Simulation summary

lithium cobalt arsenide (LiCoAs) (#129)
functional: r2SCAN
maximum on-site magnetic moment: 0.84 μB
magnetic polarization J: 0.00 T
spin polarization ratio at the Fermi energy (absolute value): 0.0 %
E(lowest non-FM order) − E(FM): -16 meV per magnetic atom

thallium copper sulfide (TlCu₄S₃) (#123)
functional: r2SCAN+rVV10
mean atomic volume: 17.1 Å3/atom

SbF₃ (antimony trifluoride) (#160)
functional: r2SCAN+rVV10
crystal density: 4.69 g cm⁻³
cohesive energy: 3.87 eV/atom
experiment: SbF3 (Ama2): cohesive energy 352 kcal/mol (298 K); SbF3 (orthorhombic, Ama2): density 4.379 g/cm³ (294 K)

sodium palladium antimonide (Na₂PdSb₂) (#63)
functional: r2SCAN+rVV10
net magnetic moment μ: 0.00 μB/atom

Y4MgNi4 (Immm)
functional: r2SCAN
net magnetic moment μ: 0.00 μB/atom

cadmium manganese telluride (CdMn₂Te₃) (#156), under uniaxial strain of +2% in the [0001] direction, other dimensions fixed
functional: HSE06
maximum local spin moment: 4.442 μB

tungsten molybdenum telluride (WMoTe₄), sheet, biaxially strained in plane by +2%
functional: SevenNet-l3i5 (machine-learned potential)
lowest optical phonon frequency at Γ (imaginary shown as negative): 51.83 cm-1

Yb₂Ti₂O₇ (ytterbium titanate) (#227)
functional: r2SCAN
remark: the magnetic order is undecided
maximum on-site magnetic moment: 0.90 μB
magnetic polarization J: 0.19 T
experiment: ordered moment 0.95 μB (for Yb, at 0.06 K, by neutron diffraction, on a powder)

YGa2 (P6/mmm), at 1 GPa
functional: vdW-DF-C09
average DOS within approximately ±0.2 eV of the Fermi level: 0.444 states/eV per atom
average Fermi velocity: 6.051 10⁵ m/s

Li2MnBr4 (I-4)
functional: r2SCAN+U
average electron effective mass: 0.41 mₑ

cesium bismuth selenide (CsBiSe₂) (#166)
functional: PBEsol
computed E_gap: 0.99 eV

sodium lithium selenide (NaLiSe) (#216), (110)-oriented surface, t_film = 9.2 Å
functional: HSE06@PBE
remark: doubtful: the cells may differ in a second way, such as a distortion that only some of them made, so their differences needn't come from the stated change
computed direct band gap: 3.154 eV